Computed values

Compound & Space group & Case & Functional & Remark & Result & observed \\
\hline
HfNbTi2C4 & P-1 & - & r²SCAN & - & unit cell dimension a 3.151 Å; b-axis lattice constant 5.434 Å; unit-cell edge length c 5.459 Å; calculated density 7.830 g/cm3; mean nearest-neighbor separation 2.199 Å; average distance from Ti to its 6 nearest neighbors 2.200 Å & - \\
BaCaMg & I4mm & - & r²SCAN & - & unit cell dimension a 4.172 Å; unit-cell edge length c 14.55 Å & - \\
V4Pd4AgAu3 & C2 & -0.5% isotropic strain within the (001) plane & GGA-PBEsol & doubtful & unit cell dimension a 9.079 Å; b-axis lattice constant 8.200 Å; unit-cell edge length c 4.764 Å; calculated density 12.63 g/cm3; mean nearest-neighbor separation 2.688 Å; shortest V–neighbor distance in the first coordination shell 2.692 Å & - \\
Fe7Ni & Cmmm & +1.2% isotropic strain within the (001) plane & GGA-PBEsol & - & unit cell dimension a 2.839 Å; b-axis lattice constant 3.975 Å; unit-cell edge length c 15.58 Å; calculated density 8.495 g/cm3; mean nearest-neighbor separation 2.406 Å; shortest Ni–neighbor distance in the first coordination shell 2.405 Å & - \\
Ti5Co3 & P4/mmm & Hf-for-Ti substitution (site 1 of 3), substituted fraction x = 1/20 & r²SCAN & - & unit cell dimension a 3.006 Å; unit-cell edge length c 12.71 Å; mean dopant-site bond length (CN = 8) 2.646 Å; lattice volume change on a per-atom basis 1.208 % & - \\
rhenium monosilicide & P2_13 & - & r²SCAN & - & unit cell dimension a 4.767 Å & a = 4.774 Å (FeSi type) \\
K2NaInP2 & C2/c & S-for-P substitution, substituted fraction x = 1/8 & GGA-PBEsol & - & unit cell dimension a 9.300 Å; b-axis lattice constant 14.89 Å; unit-cell edge length c 6.623 Å; mean dopant-site bond length (CN = 4) 2.845 Å; lattice volume change on a per-atom basis 0.852 % & - \\
beta-ruthenium tetraphosphide & P-1 & - & revPBE+D3 & - & unit cell dimension a 4.660 Å; b-axis lattice constant 7.076 Å; unit-cell edge length c 7.444 Å; unit-cell parameter α 111.16 degrees; unit-cell angle β 90.35 degrees; angle between the a and b axes 100.47 degrees & a = 4.713 Å (diffraction, on the paper's own axes) \\
Cd4Zn3S5Te2 & R3m & +1% isotropic strain within the (0001) plane & r²SCAN & - & unit cell dimension a 4.160 Å; unit-cell edge length c 71.81 Å; calculated density 4.911 g/cm3; mean nearest-neighbor separation 2.488 Å; shortest Cd–neighbor distance in the first coordination shell 2.511 Å; longest Cd–neighbour distance in the first coordination sphere 2.807 Å & - \\
tantalum nickel sulfide & Cmcm & - & B3LYP & it relaxed far from the starting structure & unit cell dimension a 3.489 Å; b-axis lattice constant 21.523 Å; unit-cell edge length c 15.378 Å & a = 3.415, b = 12.146, c = 15.097 Å (orthorhombic, earlier experimental structure determination, on the paper's own axes) \\
In3AlP2Sb2 & Pm & - & r²SCAN & - & unit cell dimension a 6.075 Å; b-axis lattice constant 4.305 Å; unit-cell edge length c 8.710 Å & - \\
paramelaconite (Cu4O3) & - & - & r2SCAN+U & - & unit cell dimension a 5.789 Å; unit-cell edge length c 9.942 Å & a = 5.837, c = 9.932 Å (diffraction) \\
diiron arsenide & P4/nmm & - & rVV10 & - & unit cell dimension a 3.710 Å; unit-cell edge length c 5.790 Å & a = 3.634, c = 5.985 Å (Cu2Sb type) \\
MnRhCl6 & C2 & - & r2SCAN+rVV10 & - & unit cell dimension a 6.058 Å; b-axis lattice constant 10.23 Å; unit-cell edge length c 6.090 Å; calculated density 3.469 g/cm3; mean nearest-neighbor separation 2.323 Å; angle between the a and c axes of the conventional cell 110.0 degrees & - \\
Sc3NiGa3Ge2 & P-62m & - & r²SCAN & - & unit cell dimension a 6.649 Å; unit-cell edge length c 3.940 Å; calculated density 6.031 g/cm3; mean nearest-neighbor separation 2.587 Å & - \\
tantalum tetratelluride & C2/c & Co-for-Ta substitution, substituted fraction x = 1/6 & GGA-PBEsol & - & unit cell dimension a 9.201 Å; b-axis lattice constant 9.186 Å; unit-cell edge length c 6.825 Å; mean dopant-site bond length (CN = 8) 2.770 Å; lattice volume change on a per-atom basis 0.329 % & - \\
SnGeSeTe & Pmn21 & - & rVV10 & - & unit cell dimension a 4.253 Å; b-axis lattice constant 11.96 Å; unit-cell edge length c 4.614 Å; calculated density 5.634 g/cm3; mean nearest-neighbor separation 2.800 Å & - \\
K2YBiS4 & P2/m & - & r²SCAN & - & unit cell dimension a 7.112 Å; b-axis lattice constant 4.081 Å; unit-cell edge length c 7.694 Å & - \\
In3Ga2Sb5 & Cm & Ge-for-Ga substitution, substituted fraction x = 1/6 & r²SCAN & - & unit cell dimension a 7.808 Å; b-axis lattice constant 22.64 Å; unit-cell edge length c 4.549 Å; mean dopant-site bond length (CN = 4) 2.731 Å; lattice volume change on a per-atom basis 1.031 % & - \\
yttrium fluoroselenide & P2_1/m & - & r²SCAN & - & unit cell dimension a 9.983 Å; b-axis lattice constant 4.085 Å; unit-cell edge length c 13.03 Å & a = 9.962 Å (X-ray diffraction, on the paper's own axes) \\
InAl3As4 & Pmm2 & - & HSE & - & unit cell dimension a 4.082 Å; b-axis lattice constant 8.174 Å; unit-cell edge length c 5.778 Å; calculated density 4.267 g/cm3; mean nearest-neighbor separation 2.476 Å & - \\
GaBN2 & P-4m2 & ε_[110] = +1%, uniaxial & HSE & - & unit cell dimension a 2.825 Å; unit-cell edge length c 4.199 Å; calculated density 5.381 g/cm3; mean nearest-neighbor separation 1.705 Å; shortest N–neighbor distance in the first coordination shell 1.643 Å; longest N–neighbour distance in the first coordination sphere 1.643 Å & - \\
CGe13Si2 & P3m1 & +2% isotropic strain within the (0001) plane & r²SCAN & - & unit cell dimension a 3.978 Å; unit-cell edge length c 25.50 Å; calculated density 4.810 g/cm3; mean nearest-neighbor separation 2.377 Å; shortest C–neighbor distance in the first coordination shell 2.012 Å; longest C–neighbour distance in the first coordination sphere 2.012 Å & - \\
MgGa5O8 & F-43m & - & r²SCAN & - & unit cell dimension a 8.431 Å & - \\
Co4NiCu3 & R-3m & 7.5 GPa & GGA-PBEsol & - & unit cell dimension a 4.908 Å; unit-cell edge length c 12.03 Å; calculated density 9.628 g/cm3; mean nearest-neighbor separation 2.454 Å; shortest Co–neighbor distance in the first coordination shell 2.454 Å; longest Co–neighbour distance in the first coordination sphere 2.455 Å & - \\
TaHf7N4 & P3m1 & - & r²SCAN & - & unit cell dimension a 3.201 Å; unit-cell edge length c 20.51 Å; calculated density 13.56 g/cm3; mean nearest-neighbor separation 2.246 Å; shortest N–neighbor distance in the first coordination shell 2.210 Å; longest N–neighbour distance in the first coordination sphere 2.272 Å & - \\
β-magnesium silicide & - & - & r2SCAN+D3 & - & unit cell dimension a 6.298 Å & a = 6.35 Å (anti-fluorite, 298 K) \\
Sc2TaPO8 & Cmmm & 6 GPa & HSE & - & unit cell dimension a 6.382 Å; b-axis lattice constant 6.559 Å; unit-cell edge length c 5.923 Å; calculated density 5.757 g/cm3; mean nearest-neighbor separation 1.814 Å; average nearest-neighbor distance at the 6-coordinate Sc site 2.069 Å & - \\
La2Pt3NiSi4 & P-4m2 & - & r²SCAN & - & unit cell dimension a 4.254 Å; unit-cell edge length c 9.866 Å & - \\
KNa2POS3 & Cm & +1.5% isotropic strain within the (001) plane & r²SCAN & - & unit cell dimension a 7.864 Å; b-axis lattice constant 9.700 Å; unit-cell edge length c 5.729 Å; calculated density 2.139 g/cm3; mean nearest-neighbor separation 2.119 Å; shortest O–neighbor distance in the first coordination shell 1.531 Å & - \\
Mg2NiS4 & Imma & - & r²SCAN & - & unit cell dimension a 7.055 Å; b-axis lattice constant 7.210 Å; unit-cell edge length c 10.39 Å; calculated density 2.961 g/cm3; mean nearest-neighbor separation 2.347 Å; average distance from Ni to its 6 nearest neighbors 2.334 Å & - \\
Al2B6N5P3 & P3m1 & - & r²SCAN & - & unit cell dimension a 2.953 Å; unit-cell edge length c 19.71 Å; calculated density 3.144 g/cm3; mean nearest-neighbor separation 1.709 Å & - \\